{"formula": "NaBiMoO4(SO4)", "sg": "I-4", "xc": "r²SCAN", "V/N [Å³/atom]": 12.6}
{"formula": "Cd2ZnSeTe2", "sg": "I-4m2", "xc": "HSE06", "V/N [Å³/atom]": 31.0}
{"formula": "BaAu2Si2", "sg": "I4/mmm", "xc": "r²SCAN", "V/N [Å³/atom]": 21.3}
{"formula": "rock salt SnSb", "sg": "Fm-3m", "measured": "volume = 28.79 Å³/atom (diffraction)", "xc": "r2SCAN+rVV10", "V/N [Å³/atom]": 28.4}